2H-CuGaO2 in P6_3/mmc, #194 / DFT-LDA / cell volume per atom: 10.8 A^3/atom; vs experiment: CuGaO2 (R-3m): volume = 11.32 Å³/atom (diffraction)
AgLiClBr in P3m1, +2% biaxial strain in the (10-10) plane / DFT (PBE) / strain energy: 1.612 meV/atom / average in-plane stress (σxx + σyy)/2 (tensile > 0): 0.571 GPa
ordered WS1.5Se0.5 in P3m1, #156, biaxially strained by +1% in the (0001) plane, cell otherwise fixed / PBE+D3(BJ) (remark: doubtful) / average high-frequency dielectric constant: 12.10 / direction-averaged n(0): 3.478
Y2CF in P-3m1 / r2SCAN meta-GGA / net magnetic moment μ: 0.00 μB per atom
CaIn2Te in P4/mmm, #123 / r2SCAN+rVV10, for the best-conducting or the mean polarisation / energy ħω_pl of the lowest plasma resonance (highest-conductivity or mean polarisation): 12.86 eV
TiWRe2 in Fm-3m / DFT (PBEsol) / ρph(300 K) along the most conductive axis: 9.74 μΩ-cm / resistivity anisotropy ρ_max/ρ_min: 1.00 / phonon-limited electrical resistivity at 77 K from the Ziman formula: 1.19 μΩ-cm / relative temperature coefficient of the electron-phonon resistivity, d(ln ρ)/dT, at 300 K: 0.378 % per K / τ_Drude(300 K): 27.6 fs / PBEsol plasma energy: 4.27 eV
ordered Zr0.75Ti0.25C in Pm-3m, #221 / DFT (PBEsol) / bulk elastic modulus: 238 GPa
RuNiAl4 in R-3m, #166 / LAK / DOS within ~0.4 eV of EF: 0.471 states/eV per atom
Cs2NaBiBr6 in I4/m, #87, temperature: 300, bands: hse06, carriers: holes, doping: 19 / r2SCAN's bands fitted to HSE06's (with spin-orbit coupling) / HSE06 band gap of the underlying bands, including spin–orbit coupling: 3.13 eV
Pd7Be in R3, #146 / r2SCAN meta-GGA / density: 10.86 g/cm^3 / cohesive energy (E_coh): 4.16 eV atom⁻¹ / density of states at the Fermi level: 1.192 per eV per atom
AgAuI2 in I4/mcm, on the lattice of AgTlI2 / r2SCAN meta-GGA / theoretical VBM–CBM gap: 0.00 eV
K2SrC2O6 in R-3m, #166 / WC / effective mass of electrons: 0.70 m_e
Na2CdO2 in P-1, #2 / r2SCAN meta-GGA / density: 4.49 g/cm^3 / cohesive energy (E_coh): 2.95 eV atom⁻¹ / density of states at the Fermi level: 0.032 per eV per atom
TiSiN in I-4m2 / DFT (PBEsol) / theoretical VBM–CBM gap: 0.00 eV
4H-SiC:Be ([Be] = 10^18 cm⁻³, growth temperature 1925 °C, anion share 1) / VASP (PBEsol with hybrid band edges) / thermal ionisation energy of the acceptor: 0.608 eV / supersaturation (μ − μ_sat): -0.0794 eV
Sr2NiUO6 in C2/m, #12 / r2SCAN+U / cell volume per atom: 13.6 A^3/atom